Computed values

Within B3LYP, NaScTi7O16 in Pmm2 is found to have a density ρ of 2.97 g/cm3 and an E_hull (compound itself excluded from the hull) of 75 meV/atom.
Within r2SCAN+rVV10, Sr8AsP5 in I-4 is found to have an ε2 at 3 eV excluding the intraband (Drude) term of 9.9 and an ε2 at 5 eV excluding the intraband (Drude) term of 7.8.
CCl3F3Si in C2/m, monoclinic (uniaxial [100] strain of +1.6%) was studied in rVV10, where its volume per atom equals 20.3 Å³/atom. As measured, unstrained CCl3F3Si (C2/m) has a volume of 21.24 Å³/atom (diffraction).
Within r2SCAN meta-GGA, PbPd5 in R32, rhombohedral is found to have a min. optical phonon freq. at Γ (imag. as negative) of 61.52 cm^-1.